First-principles data

Compound & Space group & Case & Functional & Cell volume per atom [A^3/atom] & lab value \\
\hline
AlCoCu2 & P4mm & - & GGA-PBEsol & 11.5 & - \\
B2 cobalt monoaluminide & Pm$\bar{3}$m & - & EAM (force field) & 13.1 & - \\
BaNiO3-type barium titanium selenide & - & - & r²SCAN & 26.3 & - \\
hexagonal I$_3$MoNe & P$\bar{6}$ & - & r2SCAN+rVV10 & 35.4 & - \\
hcp elemental rhodium & P6$_3$/mmc & pressurized to 6 GPa & DFT-LDA & 13.1 & Rh (Fm-3m) at ambient pressure: volume = 13.75 Å³/atom (diffraction) \\
rock-salt ScSe & Fm-3m & - & r²SCAN & 20.4 & volume = 20.09 Å³/atom (diffraction) \\
rhombohedral As$_2$CdK$_4$ & R$\bar{3}$m & - & LAK & 39.0 & volume = 38.42 Å³/atom (diffraction) \\
orthorhombic AgMo$_3$ & Cmmm & - & SevenNet-0 (machine-learned potential) & 16.2 & - \\
rhombohedral tetraaluminium tricarbide & - & ε_[0001] = +2.4%, uniaxial & GGA-PBEsol & 11.7 & unstrained Al4C3 (R-3m): volume = 11.42 Å³/atom (diffraction) \\
tetragonal AlCuLi$_2$ & P4$_2$/mmc & - & r2SCAN+rVV10 & 13.6 & - \\
tetragonal Cu$_3$MgPdV$_3$ & P4mm & - & PET-MAD-S 1.6 (machine-learned potential) & 13.6 & - \\
orthorhombic AcBrTe & Pmmn & - & r2SCAN+D4 & 41.7 & - \\